- MgZn2Se3 (space group I-4m2, No. 119): PET-OMAD-S (machine-learned potential) min. optical phonon freq. at Γ (imag. as negative) 60.07 cm⁻¹, average linear thermal expansion coefficient at 300 K 6.528 ×10⁻⁶ K⁻¹, overall Grueneisen parameter (T = 300 K) 0.663, C_P(T = 300 K) 141.30 J/(mol K), third-law entropy at 298.15 K 213.90 J/(mol K)
- wurtzite CdSe, at 1 GPa: DFT-PBEsol min. optical phonon freq. at Γ (imag. as negative) 26.74 cm⁻¹, average linear thermal expansion coefficient at 300 K 1.683 ×10⁻⁶ K⁻¹, overall Grueneisen parameter (T = 300 K) 0.200, C_P(T = 300 K) 48.04 J/(mol K), third-law entropy at 298.15 K 86.30 J/(mol K) [expt.: CdSe (P63mc) at ambient pressure: linear thermal expansion coefficient 3.8 10⁻⁶/K (300 K), heat capacity 49.4 J/(mol K) (298 K, experimental value quoted from handbooks); CdSe (α, P63mc) at ambient pressure: standard entropy 86.3 J/(mol K) (298.15 K, emf)]
- NbP2 (space group C2/m): PET-OMAD-S (machine-learned potential) min. optical phonon freq. at Γ (imag. as negative) 158.1 cm⁻¹, average linear thermal expansion coefficient at 300 K 5.184 ×10⁻⁶ K⁻¹, overall Grueneisen parameter (T = 300 K) 0.970, C_P(T = 300 K) 65.34 J/(mol K), third-law entropy at 298.15 K 66.63 J/(mol K)
- HfPtSi (space group Pnma): PET-OMAD-S (machine-learned potential) min. optical phonon freq. at Γ (imag. as negative) 79.47 cm⁻¹, average linear thermal expansion coefficient at 300 K 8.645 ×10⁻⁶ K⁻¹, overall Grueneisen parameter (T = 300 K) 2.031, C_P(T = 300 K) 69.42 J/(mol K), third-law entropy at 298.15 K 96.60 J/(mol K)
- Ga2NAs (space group P-4m2, No. 115): DFT-PBEsol min. optical phonon freq. at Γ (imag. as negative) 104.7 cm⁻¹, average linear thermal expansion coefficient at 300 K 6.578 ×10⁻⁶ K⁻¹, CTE perpendicular to c at 300 K 5.688 ×10⁻⁶ K⁻¹, linear expansion coefficient α_∥c at 300 K 8.358 ×10⁻⁶ K⁻¹, overall Grueneisen parameter (T = 300 K) 0.946, C_P(T = 300 K) 86.88 J/(mol K)
- PtCu3 (space group Pm-3m, No. 221), at 1.5 GPa: DFT-PBEsol min. optical phonon freq. at Γ (imag. as negative) 145.7 cm⁻¹, average linear thermal expansion coefficient at 300 K 10.93 ×10⁻⁶ K⁻¹, overall Grueneisen parameter (T = 300 K) 2.075, C_P(T = 300 K) 97.40 J/(mol K), third-law entropy at 298.15 K 133.72 J/(mol K)
- hcp Mg, at 0.5 GPa: PET-OMAD-S (machine-learned potential) min. optical phonon freq. at Γ (imag. as negative) 129.3 cm⁻¹, average linear thermal expansion coefficient at 300 K 27.00 ×10⁻⁶ K⁻¹, CTE perpendicular to c at 300 K 29.99 ×10⁻⁶ K⁻¹, linear expansion coefficient α_∥c at 300 K 21.02 ×10⁻⁶ K⁻¹, overall Grueneisen parameter (T = 300 K) 1.725, C_P(T = 300 K) 24.41 J/(mol K) [expt.: Mg (P63/mmc) at ambient pressure: linear thermal expansion coefficient 25.2 10⁻⁶/K (293 K, 99.8% pure), Grüneisen parameter 1.42, heat capacity 24.89 J/(mol K) (near room temperature); Mg (hcp, P63/mmc) at ambient pressure: linear thermal expansion coefficient 26.1 10⁻⁶/K (single crystal, in the basal plane, 293 to 373 K, direct dilatometry), linear thermal expansion coefficient 27 10⁻⁶/K (along c, 288 to 308 K)]
- wurtzite MgSe: DFT-PBEsol min. optical phonon freq. at Γ (imag. as negative) 54.19 cm⁻¹, average linear thermal expansion coefficient at 300 K 4.172 ×10⁻⁶ K⁻¹, overall Grueneisen parameter (T = 300 K) 0.407, C_P(T = 300 K) 46.10 J/(mol K), third-law entropy at 298.15 K 67.00 J/(mol K) [expt.: MgSe (rock salt, Fm-3m): heat capacity 47.98 J/(mol K) (298 K), standard entropy 62.76 J/(mol K) (298 K)]
- ε-ZrH2 (space group I4/mmm), at 15 GPa: PET-OMAD-S (machine-learned potential) min. optical phonon freq. at Γ (imag. as negative) 1180 cm⁻¹, average linear thermal expansion coefficient at 300 K 4.775 ×10⁻⁶ K⁻¹, overall Grueneisen parameter (T = 300 K) 1.402, C_P(T = 300 K) 27.594 J/(mol K), third-law entropy at 298.15 K 31.17 J/(mol K) [expt.: ZrH2 (I4/mmm) at ambient pressure: linear thermal expansion coefficient 9.3 10⁻⁶/K (polycrystal, 297 to 573 K, X-ray diffraction), heat capacity 30.96 J/(mol K) (298 K), standard entropy 35.02 J/(mol K) (298 K)]
- cubic perovskite CsCaF3: DFT-PBE min. optical phonon freq. at Γ (imag. as negative) 84.18 cm⁻¹, average linear thermal expansion coefficient at 300 K 18.58 ×10⁻⁶ K⁻¹, overall Grueneisen parameter (T = 300 K) 1.321, C_P(T = 300 K) 117.90 J/(mol K), third-law entropy at 298.15 K 171.50 J/(mol K)
- cubic Li2S, at 5 GPa: DFT-PBEsol min. optical phonon freq. at Γ (imag. as negative) 396.0 cm⁻¹, average linear thermal expansion coefficient at 300 K 14.31 ×10⁻⁶ K⁻¹, overall Grueneisen parameter (T = 300 K) 1.082, C_P(T = 300 K) 60.24 J/(mol K), third-law entropy at 298.15 K 52.38 J/(mol K) [expt.: Li2S (Fm-3m) at ambient pressure: standard entropy 61 J/(mol K) (298 K)]
- Y3PbC (space group Pm-3m, No. 221): PET-OMAD-S (machine-learned potential) min. optical phonon freq. at Γ (imag. as negative) 87.74 cm⁻¹, average linear thermal expansion coefficient at 300 K 11.27 ×10⁻⁶ K⁻¹, overall Grueneisen parameter (T = 300 K) 1.611, C_P(T = 300 K) 116.05 J/(mol K), third-law entropy at 298.15 K 173.95 J/(mol K)
- NiCu3 (space group Pm-3m, No. 221): DFT-PBEsol min. optical phonon freq. at Γ (imag. as negative) 188.5 cm⁻¹, average linear thermal expansion coefficient at 300 K 12.51 ×10⁻⁶ K⁻¹, overall Grueneisen parameter (T = 300 K) 1.983, C_P(T = 300 K) 96.28 J/(mol K), third-law entropy at 298.15 K 118.08 J/(mol K)
- AlB2-type TaB2, at 6 GPa: DFT-PBEsol min. optical phonon freq. at Γ (imag. as negative) 427.6 cm⁻¹, average linear thermal expansion coefficient at 300 K 5.509 ×10⁻⁶ K⁻¹, CTE perpendicular to c at 300 K 3.015 ×10⁻⁶ K⁻¹, linear expansion coefficient α_∥c at 300 K 10.50 ×10⁻⁶ K⁻¹, overall Grueneisen parameter (T = 300 K) 1.857, C_P(T = 300 K) 49.50 J/(mol K) [expt.: TaB2 (AlB2 type, P6/mmm) at ambient pressure: heat capacity 48.12 J/(mol K); TaB2 (P6/mmm) at ambient pressure: linear thermal expansion coefficient 8.4 10⁻⁶/K (293 to 1923 K), linear thermal expansion coefficient 5.85 10⁻⁶/K (polycrystal, in the basal plane, 298 to 1023 K, high-temperature X-ray diffraction), linear thermal expansion coefficient 7.14 10⁻⁶/K (polycrystal, along c, 298 to 1023 K, high-temperature X-ray diffraction)]
- Nb2SiAs (space group P6_3/mmc, No. 194): DFT-PBEsol min. optical phonon freq. at Γ (imag. as negative) 116.1 cm⁻¹, average linear thermal expansion coefficient at 300 K 6.507 ×10⁻⁶ K⁻¹, overall Grueneisen parameter (T = 300 K) 1.468, C_P(T = 300 K) 90.48 J/(mol K), third-law entropy at 298.15 K 109.52 J/(mol K)
- ilmenite CdTiO3 (space group R-3): DFT-PBEsol min. optical phonon freq. at Γ (imag. as negative) 111.8 cm⁻¹, average linear thermal expansion coefficient at 300 K 8.063 ×10⁻⁶ K⁻¹, overall Grueneisen parameter (T = 300 K) 1.421, C_P(T = 300 K) 99.35 J/(mol K), third-law entropy at 298.15 K 103.15 J/(mol K) [expt.: standard entropy 104.6 J/(mol K) (hexagonal, 298 K); CdTiO3 (phase not stated): heat capacity 98.5 J/(mol K) (298 K)]
- MgAgAs-type TiPtGe, at 12 GPa: PET-OMAD-S (machine-learned potential) min. optical phonon freq. at Γ (imag. as negative) 225.5 cm⁻¹, average linear thermal expansion coefficient at 300 K 5.234 ×10⁻⁶ K⁻¹, overall Grueneisen parameter (T = 300 K) 1.458, C_P(T = 300 K) 68.58 J/(mol K), third-law entropy at 298.15 K 86.04 J/(mol K)
- rhombohedral Ni3Se2: PET-OMAD-S (machine-learned potential) min. optical phonon freq. at Γ (imag. as negative) 160.7 cm⁻¹, average linear thermal expansion coefficient at 300 K 12.30 ×10⁻⁶ K⁻¹, overall Grueneisen parameter (T = 300 K) 1.662, C_P(T = 300 K) 117.85 J/(mol K), third-law entropy at 298.15 K 148.25 J/(mol K)
- SrPb (space group Cmcm, No. 63): PET-OMAD-S (machine-learned potential) min. optical phonon freq. at Γ (imag. as negative) 35.54 cm⁻¹, average linear thermal expansion coefficient at 300 K 21.75 ×10⁻⁶ K⁻¹, overall Grueneisen parameter (T = 300 K) 1.529, C_P(T = 300 K) 50.76 J/(mol K), third-law entropy at 298.15 K 105.40 J/(mol K)
- TiSiC2 (space group P-4m2, No. 115): DFT-PBEsol min. optical phonon freq. at Γ (imag. as negative) 255.5 cm⁻¹, average linear thermal expansion coefficient at 300 K 2.107 ×10⁻⁶ K⁻¹, overall Grueneisen parameter (T = 300 K) 0.513, C_P(T = 300 K) 65.36 J/(mol K), third-law entropy at 298.15 K 52.64 J/(mol K)
- HfNi2Si2 (space group I4/mmm, No. 139): DFT-PBEsol min. optical phonon freq. at Γ (imag. as negative) 139.5 cm⁻¹, average linear thermal expansion coefficient at 300 K 8.834 ×10⁻⁶ K⁻¹, overall Grueneisen parameter (T = 300 K) 1.814, C_P(T = 300 K) 111.70 J/(mol K), third-law entropy at 298.15 K 132.75 J/(mol K)
- CoAl3 (space group P4/mmm, No. 123): DFT-PBEsol min. optical phonon freq. at Γ (imag. as negative) 99.34 cm⁻¹, average linear thermal expansion coefficient at 300 K 14.26 ×10⁻⁶ K⁻¹, overall Grueneisen parameter (T = 300 K) 1.771, C_P(T = 300 K) 91.84 J/(mol K), third-law entropy at 298.15 K 99.24 J/(mol K)
- hcp Hf (space group P6_3/mmc, No. 194), at 3 GPa: DFT-PBEsol min. optical phonon freq. at Γ (imag. as negative) 77.89 cm⁻¹, average linear thermal expansion coefficient at 300 K 5.650 ×10⁻⁶ K⁻¹, overall Grueneisen parameter (T = 300 K) 1.072, C_P(T = 300 K) 25.11 J/(mol K), third-law entropy at 298.15 K 44.27 J/(mol K) [expt.: Hf (A3, P63/mmc) at ambient pressure: linear thermal expansion coefficient 5.8 10⁻⁶/K (293 to 313 K); Hf (P63/mmc) at ambient pressure: Grüneisen parameter 0.98, standard entropy 43.6 J/(mol K) (298.15 K, evaluated compilation); Hf (hcp, P63/mmc) at ambient pressure: heat capacity 25.73 J/(mol K) (293 K)]
- zircon LuVO4, at 3 GPa: DFT-PBEsol min. optical phonon freq. at Γ (imag. as negative) 77.52 cm⁻¹, average linear thermal expansion coefficient at 300 K 2.642 ×10⁻⁶ K⁻¹, overall Grueneisen parameter (T = 300 K) 0.517, C_P(T = 300 K) 111.36 J/(mol K), third-law entropy at 298.15 K 121.08 J/(mol K) [expt.: LuVO4 (zircon, I41/amd) at ambient pressure: linear thermal expansion coefficient 6.34 10⁻⁶/K (298 to 1273 K, average over axes, high-temperature XRD)]